First-principles data

Sr2CaIn2Sb4 [C2/m] / r2SCAN+rVV10 / E_f -0.82 eV atom⁻¹
Cs2TlUCl8 [P2/m] / r2SCAN+U / E_f -1.84 eV atom⁻¹
FeNbTe3 [P21/m], no spin / r²SCAN / E_f -0.19 eV atom⁻¹
MgB7 [Imma] / HSE (remark: doubtful: it includes the strain energy of another functional's geometry) / E_f -0.15 eV atom⁻¹
Ca3LaZn8 [P3m1] / r²SCAN / E_f -0.30 eV atom⁻¹
ordered Sn0.5Ge1.5C [P3m1] / r²SCAN / E_f 0.63 eV atom⁻¹
AgGa8Al2 [P4/mmm] / r²SCAN / E_f 0.12 eV atom⁻¹
NaSn [Cmcm] / rev-vdW-DF2 / E_f -0.20 eV atom⁻¹; vs lab value: NaSn (I41/acd): formation enthalpy = -46.02 kJ/mol (298 K, acid solution calorimetry)